Simulation summary

With HSE06, we obtain for HgIr2Mo (P4/mmm) an atomic volume of 15.7 A^3/atom.
With r2SCAN, we obtain for Au4HfZr (P4/mmm) a mean-field critical temperature of 128 K and a T_CW of 128 K.
Calculations on Co4Cu3Fe (Pmmm) with PBEsol yield an a of 3.494 Å, a lattice parameter b of 3.578 Å, a cell parameter along the c axis of 6.945 Å, a D_calc of 9.221 g/cm^3, a mean nearest-neighbour distance of 2.459 Å and a mean nearest-neighbour (NN) distance of iron for a coordination number of 12 of 2.484 Å.
Calculations on Cd2V2O7 (C2/m) with r2SCAN yield a dE_g/dP of -7.7 meV/GPa, a calculated derivative of the band gap with respect to ln V of 0.71 eV, a calculated derivative of the smallest direct gap with respect to ln V of -0.07 eV and a B of 92.0 GPa.
With vdW-DF2, we obtain for C12H4I4O2S4 (P-1) an atomic volume of 18.4 A^3/atom. Experimentally, C12H4I4O2S4 (P-1) has a volume of 17.76 Å³/atom (300 K, diffraction).
Calculations on Cu2Ni (P-3m1) (+1.5% uniaxial strain along [11-20]) with r2SCAN (remark: without LO-TO splitting) yield a highest-frequency Γ mode without LO–TO splitting of 262 cm^-1.
With r2SCAN, we obtain for lutetium carbodiimide (R-3c) a hull distance of 0.0 meV atom⁻¹, a cohesive energy of the solid of 6.39 eV per atom and a D_calc of 4.67 g/cm^3.
With r2SCAN, we obtain for Mg3NiPd2 (P4/mmm) an electric field gradient V_zz at Ni of -1.12 ×10²¹ V/m², an asymmetry parameter of the electric field gradient at Ni of 0.00, an absolute value of the nuclear quadrupole coupling constant of nickel of 4.37 MHz, a highest nuclear quadrupole resonance frequency of nickel of 2.19 MHz, an electric field gradient V_zz at Pd of 1.56 ×10²¹ V/m² and an asymmetry parameter of the electric field gradient at Pd of 0.00.
With r2SCAN with HSE06 band edges, we obtain for a Pd dopant on a La site in hexagonal lanthanum oxide (P-3m1) (in the growth that favours it most) (remark: further charges may be stable) a formation energy in the +2 charge state with the Fermi level at the valence band maximum of -0.22 eV, a formation energy in the +1 charge state with the Fermi level at the valence band maximum of 0.63 eV, a formation energy in the 0 charge state with the Fermi level at the valence band maximum of 2.25 eV, a formation energy in the -1 charge state with the Fermi level at the valence band maximum of 3.61 eV and a formation energy in the -2 charge state with the Fermi level at the valence band maximum of 7.04 eV.
Calculations on Cu3Fe (I4/mmm) with r2SCAN+rVV10 yield a density of electronic states g(E) within roughly 0.2 eV on either side of the Fermi level of 0.507 states/eV per atom, an average Fermi velocity of 4.743 10⁵ m/s, a DOS spin polarization near E_F of -46.54 % and a maximum atom-resolved spin moment of 3.116 μ_B.
With HSE06, we obtain for TbHS (P-6m2) (remark: 4f levels left out) a calculated energy gap of 2.44 eV.
With r2SCAN, we obtain for ThMgZn (P-62m) an intensity reflection coefficient at 450 nm of 66 %, an intensity reflection coefficient at 550 nm of 71 %, an intensity reflection coefficient at 633 nm of 73 % and an intensity reflection coefficient at 650 nm of 74 %.
With r2SCAN+U, we obtain for CoGaMgO4 (P4122) a hull distance of 0.0 meV atom⁻¹ and a D_calc of 5.34 g/cm^3.
With r2SCAN, we obtain for MgSnZr (P4/nmm) an a of 4.133 Å, a cell parameter along the c axis of 7.790 Å, a D_calc of 5.847 g/cm^3, a mean nearest-neighbour distance of 2.913 Å and a separation of the closest pair of atoms of 2.908 Å.
Calculations on AuLa4LiO8 (Cmmm) (at 300 K) with r2SCAN yield a 50% quantile of the κ_L-weighted phonon frequency distribution of 67 cm^-1 and a 90% quantile of the κ_L-weighted phonon frequency distribution of 321 cm^-1.
With r2SCAN+rVV10, we obtain for Rb2MnNp2Te6 (C2/m) a nearest-neighbour bond length d(Mn–Te) of 2.90 Å, a nearest-neighbour bond length d(Np–Te) of 3.08 Å and a nearest-neighbour bond length d(Rb–Te) of 3.63 Å.